DFT results

formula & symmetry & case & measured & method & result \\
\hline
MoSi3C4 & P3m1 & - & - & PBEsol & elastic constant C33 512.2 GPa; elastic constant C44 108.3 GPa; Poisson's ratio (Hill average) 0.238; longitudinal speed of sound in a polycrystal 9.770 km/s; transverse speed of sound in a polycrystal 5.730 km/s; elastic Debye temperature 852.5 K \\
Cd2SeTe & P-4m2 & - & - & PBEsol & elastic constant C33 56.30 GPa; elastic constant C44 20.22 GPa; Poisson's ratio (Hill average) 0.358; longitudinal speed of sound in a polycrystal 3.382 km/s; transverse speed of sound in a polycrystal 1.589 km/s; elastic Debye temperature 169.3 K \\
B4 MgSe & - & - & - & PBEsol & elastic constant C33 68.27 GPa; elastic constant C44 13.76 GPa; Poisson's ratio (Hill average) 0.363; longitudinal speed of sound in a polycrystal 4.531 km/s; transverse speed of sound in a polycrystal 2.103 km/s; elastic Debye temperature 237.6 K \\
AlScN2 & P4/nmm & +1.6% biaxial strain in the (001) plane & - & PBEsol & elastic constant C33 461.8 GPa; elastic constant C44 190.9 GPa; energy relative to the unstrained cell 6.040 meV/atom; mean in-plane stress, positive in tension 6.076 GPa; Poisson's ratio (Hill average) 0.188; longitudinal speed of sound in a polycrystal 10.06 km/s \\
In2SnNi3 & P-6m2 & - & - & PBEsol & elastic constant C33 237.8 GPa; elastic constant C44 58.23 GPa; Drude plasma energy (mean over directions) 4.813 eV; Drude plasma energy (in the basal plane) 3.066 eV; Drude plasma energy (along c) 7.120 eV; resistivity times mean free path, ρλ (mean over directions) 12.80 10⁻¹⁶ Ω m² \\
ε-TiH2 & I4/mmm & - & - & PBEsol & elastic constant C33 169.5 GPa; elastic constant C44 21.25 GPa; Poisson's ratio (Hill average) 0.419; longitudinal speed of sound in a polycrystal 6.828 km/s; transverse speed of sound in a polycrystal 2.550 km/s; elastic Debye temperature 451.4 K \\
HfZr3N4 & P4/mmm & - & - & PBEsol & elastic constant C33 596.8 GPa; elastic constant C44 127.0 GPa; Poisson's ratio (Hill average) 0.248; longitudinal speed of sound in a polycrystal 7.397 km/s; transverse speed of sound in a polycrystal 4.280 km/s; elastic Debye temperature 623.1 K \\
MoSiAs & P4/nmm & - & - & PBEsol & elastic constant C33 309.4 GPa; elastic constant C44 94.64 GPa; Drude plasma energy (mean over directions) 4.211 eV; Drude plasma energy (in the basal plane) 4.240 eV; Drude plasma energy (along c) 4.152 eV; resistivity times mean free path, ρλ (mean over directions) 12.33 10⁻¹⁶ Ω m² \\
delafossite AlCuO2 & R-3m & - & - & PBEsol & elastic constant C33 583.4 GPa; elastic constant C44 39.31 GPa; Poisson's ratio (Hill average) 0.303; longitudinal speed of sound in a polycrystal 7.580 km/s; transverse speed of sound in a polycrystal 4.029 km/s; elastic Debye temperature 623.7 K \\
wurtzite GaN & P63mc & - & C33 390 GPa (wurtzite, 298 K), C44 100.1 GPa (wurtzite, 0 K, through-thickness acoustic resonance), Poisson's ratio 0.183 (298 K), microindentation hardness 10.2 GPa (wurtzite), longitudinal speed of sound 7.8 km/s (from the single-crystal elastic constants), transverse speed of sound 4.44 km/s (from the single-crystal elastic constants) & PBEsol & elastic constant C33 383.8 GPa; elastic constant C44 91.12 GPa; Poisson's ratio (Hill average) 0.263; Vickers hardness (empirical estimate) 16.14 GPa; longitudinal speed of sound in a polycrystal 7.375 km/s; transverse speed of sound in a polycrystal 4.182 km/s \\
NbWHfC3 & P3m1 & - & - & PBEsol & elastic constant C33 538.6 GPa; elastic constant C44 250.0 GPa; Drude plasma energy (mean over directions) 4.743 eV; Drude plasma energy (in the basal plane) 4.646 eV; Drude plasma energy (along c) 4.931 eV; resistivity times mean free path, ρλ (mean over directions) 12.96 10⁻¹⁶ Ω m² \\
zircon-type ScAsO4 & - & - & - & PBEsol & elastic constant C33 360.6 GPa; elastic constant C44 82.14 GPa; Poisson's ratio (Hill average) 0.300; longitudinal speed of sound in a polycrystal 7.584 km/s; transverse speed of sound in a polycrystal 4.051 km/s; elastic Debye temperature 595.1 K \\
Al2ScN3 & I-4m2 & - & - & PBEsol & elastic constant C33 244.4 GPa; elastic constant C44 78.86 GPa; Poisson's ratio (Hill average) 0.328; longitudinal speed of sound in a polycrystal 9.019 km/s; transverse speed of sound in a polycrystal 4.562 km/s; elastic Debye temperature 671.4 K \\
ε-HfH2 & I4/mmm & - & - & PBE & elastic constant C33 176.8 GPa; elastic constant C44 44.62 GPa; Poisson's ratio (Hill average) 0.390; longitudinal speed of sound in a polycrystal 4.118 km/s; transverse speed of sound in a polycrystal 1.752 km/s; elastic Debye temperature 286.7 K \\
stannite CdCu2SiTe4 & I-42m & - & - & PBEsol & elastic constant C33 72.62 GPa; elastic constant C44 31.12 GPa; Poisson's ratio (Hill average) 0.320; longitudinal speed of sound in a polycrystal 3.825 km/s; transverse speed of sound in a polycrystal 1.966 km/s; elastic Debye temperature 217.6 K \\
Zn5CdSeTe5 & P3m1 & - & - & PBEsol & elastic constant C33 99.25 GPa; elastic constant C44 17.62 GPa \\
BaCO3 & R3m & +3% uniaxial strain along [0001] & - & PBEsol & elastic constant C33 42.04 GPa; elastic constant C44 19.48 GPa; energy relative to the unstrained cell 0.813 meV/atom; uniaxial stress, positive in tension 0.749 GPa; Poisson's ratio (Hill average) 0.289; longitudinal speed of sound in a polycrystal 4.290 km/s \\
greenockite (CdS) & - & - & C33 93.8 GPa (hexagonal, class 6mm), C44 15.04 GPa (hexagonal, single crystal, constant electric field), Poisson's ratio 0.38 (hexagonal, 293 K, polycrystal average from single-crystal data), longitudinal speed of sound 4500 m/s, or 4.5 km/s (hexagonal, point group 6mm, single crystal, extensional mode), transverse speed of sound 1.84 km/s (wurtzite), Debye temperature 215 K (from elastic constants, low-temperature limit, T = 0) & PBEsol & elastic constant C33 94.35 GPa; elastic constant C44 14.93 GPa; Poisson's ratio (Hill average) 0.371; longitudinal speed of sound in a polycrystal 4.172 km/s; transverse speed of sound in a polycrystal 1.887 km/s; elastic Debye temperature 217.1 K \\
Pb3CdTe4 & R-3m & - & - & PBEsol & elastic constant C33 65.40 GPa; elastic constant C44 24.40 GPa; Poisson's ratio (Hill average) 0.321; longitudinal speed of sound in a polycrystal 3.003 km/s; transverse speed of sound in a polycrystal 1.541 km/s; elastic Debye temperature 162.4 K \\
ScB2C2 & P4/mbm & - & - & LDA & elastic constant C33 267.1 GPa; elastic constant C44 70.48 GPa; Poisson's ratio (Hill average) 0.246; longitudinal speed of sound in a polycrystal 10.36 km/s; transverse speed of sound in a polycrystal 6.008 km/s; elastic Debye temperature 968.1 K \\
ScAuGa & P63mc & - & - & PBEsol & elastic constant C33 101.6 GPa; elastic constant C44 47.87 GPa; Poisson's ratio (Hill average) 0.304; longitudinal speed of sound in a polycrystal 4.191 km/s; transverse speed of sound in a polycrystal 2.223 km/s; elastic Debye temperature 283.1 K \\
ScN & P63mc & on the lattice of InN & unstrained ScN (Fm-3m): Debye temperature 721 K & LDA & elastic constant C33 135.3 GPa; elastic constant C44 59.99 GPa; Poisson's ratio (Hill average) 0.287; longitudinal speed of sound in a polycrystal 7.424 km/s; transverse speed of sound in a polycrystal 4.061 km/s; elastic Debye temperature 545.3 K \\
Ir2AgNi & P4/mmm & - & - & r2SCAN & elastic constant C33 288.6 GPa; elastic constant C44 110.3 GPa; Drude plasma energy (mean over directions) 6.700 eV; Drude plasma energy (in the basal plane) 7.164 eV; Drude plasma energy (along c) 5.658 eV; resistivity times mean free path, ρλ (mean over directions) 5.412 10⁻¹⁶ Ω m² \\
Al2GaN2As & I-4m2 & - & - & PBEsol & elastic constant C33 175.8 GPa; elastic constant C44 78.87 GPa; Poisson's ratio (Hill average) 0.314; Vickers hardness (empirical estimate) 8.507 GPa; longitudinal speed of sound in a polycrystal 6.842 km/s; transverse speed of sound in a polycrystal 3.563 km/s \\
ZrTiHf2N4 & I-4m2 & - & - & PBEsol & elastic constant C33 600.5 GPa; elastic constant C44 132.4 GPa; Poisson's ratio (Hill average) 0.246; longitudinal speed of sound in a polycrystal 6.988 km/s; transverse speed of sound in a polycrystal 4.057 km/s; elastic Debye temperature 601.5 K \\
AlB2-type HfB2 & P6/mmm & - & Poisson's ratio 0.12 (polycrystal), Debye temperature 550 K & r2SCAN & elastic constant C33 460.1 GPa; elastic constant C44 270.1 GPa; Poisson's ratio (Hill average) 0.129; longitudinal speed of sound in a polycrystal 7.282 km/s; transverse speed of sound in a polycrystal 4.752 km/s; elastic Debye temperature 722.7 K \\
α-GaCuO2 & - & at 5 GPa & - & PBEsol & elastic constant C33 547.7 GPa; elastic constant C44 26.45 GPa; Poisson's ratio (Hill average) 0.352; longitudinal speed of sound in a polycrystal 6.475 km/s; transverse speed of sound in a polycrystal 3.092 km/s; elastic Debye temperature 471.0 K \\
MgCN2 & R-3m & - & - & PBEsol & elastic constant C33 387.1 GPa; elastic constant C44 2.72 GPa; Poisson's ratio (Hill average) 0.387 \\
HfTiC2 & I41/amd & - & - & r2SCAN & elastic constant C33 513.0 GPa; elastic constant C44 179.8 GPa; Poisson's ratio (Hill average) 0.201; longitudinal speed of sound in a polycrystal 7.372 km/s; transverse speed of sound in a polycrystal 4.512 km/s; elastic Debye temperature 659.4 K \\
Nb2TaHfN4 & P-6m2 & - & - & PBEsol & elastic constant C33 653.4 GPa; elastic constant C44 183.1 GPa; Poisson's ratio (Hill average) 0.244; longitudinal speed of sound in a polycrystal 7.147 km/s; transverse speed of sound in a polycrystal 4.156 km/s; elastic Debye temperature 624.0 K \\
Ca2PI & R-3m & - & - & PBEsol & elastic constant C33 56.97 GPa; elastic constant C44 20.97 GPa; Poisson's ratio (Hill average) 0.240; longitudinal speed of sound in a polycrystal 4.427 km/s; transverse speed of sound in a polycrystal 2.591 km/s; elastic Debye temperature 279.6 K \\
BeSO4 & I-4 & -1.2% biaxial strain in the (001) plane & - & PBEsol & elastic constant C33 99.59 GPa; elastic constant C44 36.17 GPa; energy relative to the unstrained cell 0.712 meV/atom; mean in-plane stress, positive in tension -0.558 GPa; Poisson's ratio (Hill average) 0.125; longitudinal speed of sound in a polycrystal 5.637 km/s \\